Experimental results

composition, source, cell volume V [Å³]
"YCuP2 (Cmme, 16 atoms per cell, diffraction)", measured, 274.1
"NdN (NaCl type, Fm-3m, Z = 4)", measured, 135.8
"AmSb (NaCl type, Fm-3m, Z = 4)", measured, 242.9
"HoCu3Mn4O12 (CaCu3Mn4O12 type, Im-3, Z = 2)", measured, 382
"BaPd5 (P6/mmm, Z = 1, powder X-ray diffraction)", measured, 114.1
"TlBr (CsCl type, Pm-3m, Z = 1, powder, 301 K, X-ray diffraction)", measured, 63.33
"Si3N4 (P63/m, 14 atoms per cell, diffraction)", measured, 145.8
"Bi24Pb2O40 (γ-Bi2O3-like (bcc), I23, 66 atoms per cell, oxygen content 40-δ, powder X-ray diffraction)", measured, 1090
"Mg2TiO4 (spinel, Fd-3m, Z = 8, ambient conditions)", measured, 601.2
"P3Pb5IO12 (P63/m, 42 atoms per cell, diffraction)", measured, 636.8
"VN (Fm-3m, Z = 4, diffraction)", measured, 70.14
"MnAlCu2 (Fm-3m, 16 atoms per cell, synchrotron powder X-ray diffraction)", measured, 211